Calculated properties

| compound | symmetry | system | method | remark | result | experiment |
|---|---|---|---|---|---|---|
| MgCd3F6 | R32 | - | r2SCAN+rVV10 | - | ΔEf -2.5 eV atom⁻¹ | - |
| LaMnPb | P4/nmm | - | r2SCAN meta-GGA | - | magnetic moment 0.0 μB/atom | - |
| Ge4TeSe3 | - | atomically thin sheet | SCAN | - | ionisation energy 4.5 eV | - |
| MnCoAs | Pnma | - | r2SCAN meta-GGA | - | largest local moment 3.75 μ_B; saturation magnetization 0.00 T; absolute spin polarisation at the Fermi level 0.0 %; energy change from FM to the most stable non-FM ordering -11 meV per magnetic atom | - |
| K2NaCu3As2 | R3m | gap: HSE06, wavelength: 589, thickness: 500 | r2SCAN with independent particles and HSE06's gap, where absorption reaches 1 per μm | by direct transitions alone, 0.07 eV above the indirect gap | threshold energy hν for an absorption coefficient of 1 per micron 1.76 eV | - |
| fcc Li | - | - | DFT (PBE) | - | compression modulus 14 GPa | Li (Im-3m): bulk modulus 13.3 GPa (single crystal, from single-crystal elastic constants) |
| NiAs-type PtSn | P6_3/mmc | -2.4% (0001) biaxial strain | optB88-vdW | - | N(E) within ~0.2 eV of EF 0.437 states/eV per atom; ⟨vF⟩ 8.144 10⁵ m/s; strain energy 18.32 meV per atom; average in-plane normal stress (+ tensile, − compressive) -5.814 GPa | - |
| Ca4OI6 | P63mc | - | r2SCAN+rVV10 | - | ρ_calc 4.54 g cm⁻³; E_compound − E_competing phases 58 meV per atom; cohesive energy 3.91 eV atom⁻¹ | - |